evGW0 gives β-SbO₂ a theoretical E_gap of 4.16 eV. When SbO2 (phase not stated) is measured, the optical gap is 2.95 eV (UV spectroscopy). MS2 predicts that MgZn2O3 [I4/mmm] (-0.75% uniaxial strain along [001]) has a theoretical E_gap of 1.68 eV. In experiments on MgZn2O3 (alloy, P63mc), the band gap is 3.99 eV (film, optical transmission). HSE06 predicts that Na2ZnS2 [Ibam] has a theoretical E_gap of 3.49 eV. HSE06 gives AuLi₅O₄ [C2/m, no. 12] a theoretical E_gap of 3.78 eV. HSE06 predicts that Zn₃PoBr₄ [Cm, no. 8] has a theoretical E_gap of 1.72 eV. HSE06 gives VTl₃O₄ [Imm2, no. 44] a theoretical E_gap of 3.15 eV. HSE06 gives TlTe [I4/mcm, no. 140] a theoretical E_gap of 0.16 eV. LDA predicts that TiSiSe₂ [Pmm2, no. 25] (cell parameters taken from TiSiS₂) has a theoretical E_gap of 0.00 eV. HSE06@PBE gives GaAs [Cmc21] a theoretical E_gap of 1.37 eV. In experiments on GaAs (zincblende, F-43m), the band gap is 1.43 eV. HSE06@PBE predicts that CsBr2F [P4/mmm] (+3% biaxial strain in the (001) plane) has a theoretical E_gap of 3.16 eV. r²SCAN gives Ti2ZnC [P63/mmc] a theoretical E_gap of 0.00 eV. DD-r2SCANH with spin-orbit coupling gives Sr4SnW2O12 [R-3] a theoretical E_gap of 5.71 eV.